PBEsol, for the best-conducting or the mean polarisation predicts that Y$_{2}$RhHg (No. 225) (wavelength: 633, thickness: 10) (remark: above a zero of ε1 at 1.70 eV that is too damped to count) has a lowest plasmon energy for the most conductive or the average polarisation of 11.10 eV.
r2SCAN meta-GGA gives MoOsSi (No. 62) a mass per unit volume of 12.21 g/cc, a decomposition energy (negative if stable) of 32 meV per atom, an E$_{coh}$ of 6.42 eV/atom and a D(E$_{F}$) of 0.54 per eV per atom.
r2SCAN meta-GGA gives Cs$_{2}$ZrCl$_{6}$ (No. 225) (remark: without LO-TO splitting) a top zone-centre optical mode of 319 cm-1.
GGA-PBEsol predicts that ScGaN$_{2}$ (No. 166) (at the lattice parameters of ScInN$_{2}$) has a calculated electronic band gap of 0.7 eV.
r2SCAN+U gives CuMn$_{2}$O$_{4}$ (No. 74) a largest site-resolved magnetic moment of 3.97 μ_B, a magnetic polarization J of 1.09 T and a magnetic energy difference ΔE = E$_{other}$ − E$_{FM}$ (lowest-energy other order) of 29 meV per magnetic atom.
r2SCAN+rVV10 gives MgCdTe$_{2}$ (No. 115) a ΔE$_{f}$ of -0.8 eV/atom.
r2SCAN meta-GGA predicts that Cs$_{2}$Pb$_{2}$ClF$_{5}$ (No. 44) has an electronic contribution to the dielectric constant of 2.93.
GGA-PBE gives NbRu$_{3}$Sn$_{2}$ (No. 164) a calculated electronic band gap of 0.0 eV.
r2SCAN meta-GGA predicts that KNb$_{2}$O$_{5}$ (No. 141) has a transparency bandwidth above the lowest plasmon energy of 0.04 eV, a spectral width of the hyperbolic region of 0.40 eV, a C* of 32, a L* of 46, a color coordinate a* of 30 and a b* component in CIE L*a*b* color space of 11.
r2SCAN meta-GGA predicts that Nb$_{2}$Se$_{9}$ (No. 2) has an ion-clamped dielectric constant (r²SCAN) of 8.50.
SevenNet-0 (machine-learned potential) gives TiMoC (No. 156) an isotropic shear modulus μ (Hill approximation) of 91.13 GPa, a Young's modulus (Voigt–Reuss–Hill average) of 237.7 GPa, a stiffness matrix element C11 of 330.9 GPa, a stiffness matrix element C12 of 118.7 GPa, a stiffness matrix element C13 of 141.2 GPa and a stiffness matrix element C33 of 363.4 GPa.
r2SCAN meta-GGA predicts that TmMg$_{4}$Ir$_{5}$ (No. 83) has a mass per unit volume of 13.11 g/cc, a decomposition energy (negative if stable) of 60 meV per atom and a D(E$_{F}$) of 0.38 per eV per atom.
r2SCAN+U+rVV10 gives Cs2MnBr6 (Fm-3m) a ΔE$_{f}$ of -1.4 eV/atom.
Experimentally, ZnTe (F-43m) at ambient pressure has a thermal conductivity of 18 W/(m K) (300 K). PET-OMAD-S (machine-learned potential) predicts that wurtzite ZnTe (No. 186) (external pressure of 1.5 GPa) has an average lattice thermal conductivity at 300 K of 16.75 W m⁻¹ K⁻¹, a lattice thermal conductivity κ$_{⊥}$ (normal to c) at 300 K of 16.01 W m⁻¹ K⁻¹, a c-axis lattice thermal conductivity at 300 K of 18.22 W m⁻¹ K⁻¹ and a direction-averaged lattice contribution to the thermal conductivity at 300 K with every element isotopically pure of 17.53 W m⁻¹ K⁻¹.
r2SCAN meta-GGA predicts that Li$_{3}$Ni$_{5}$Si$_{2}$ (No. 166) has a largest site-resolved magnetic moment of 0.33 μ_B, a magnetic polarization J of 0.15 T, an abs(P(E$_{F}$)) of 21 % and a magnetic energy difference ΔE = E$_{other}$ − E$_{FM}$ (lowest-energy other order) of 8.8 meV per magnetic atom.
r2SCAN meta-GGA gives Fe$_{7}$Al (No. 229) a calculated electronic band gap of 0.0 eV.
r2SCAN meta-GGA gives Cs$_{3}$(PF$_{6}$)$_{2}$Br (No. 167) an ion-clamped dielectric constant (r²SCAN) of 2.04.
r2SCAN meta-GGA predicts that Li$_{5}$Si (No. 191) has a cell volume per atom of 16 Å³/atom.
GGA-PBEsol gives fluorite-type PtGa$_{2}$ (No. 225) an electronic density of states near the Fermi level (within about 0.2 eV) of 0.378 states/eV per atom, an average band velocity magnitude at E$_{F}$ of 10.62 10⁵ m/s, a direction-averaged ω$_{p}$ of 8.246 eV and a direction-averaged resistivity scaling figure of merit (ρ$_{0λ}$) of 8.103 10⁻¹⁶ Ω m².
PBE+D3(BJ) predicts that a 2D slab of Hf$_{2}$TeSe$_{3}$ (No. 164) (number of layers: 1) has a cleaving energy of 0.4 J m⁻².
r2SCAN meta-GGA predicts that PbZn$_{19}$Sn$_{2}$S$_{19}$ (No. 156) has a decomposition energy (negative if stable) of 34 meV per atom and an E$_{coh}$ of 3.15 eV/atom.
r2SCAN meta-GGA predicts that La2FeIrO6 (P21/c) has a mass per unit volume of 8.31 g/cc, a decomposition energy (negative if stable) of 19 meV per atom and an E$_{coh}$ of 6.19 eV/atom.
r2SCAN+D4 predicts that LuO(OH) (No. 62) has a mass per unit volume of 8.42 g/cc and a decomposition energy (negative if stable) of -23 meV per atom.
r2SCAN+rVV10 predicts that NaYSe2 (R-3m) has a cell volume per atom of 25 Å³/atom.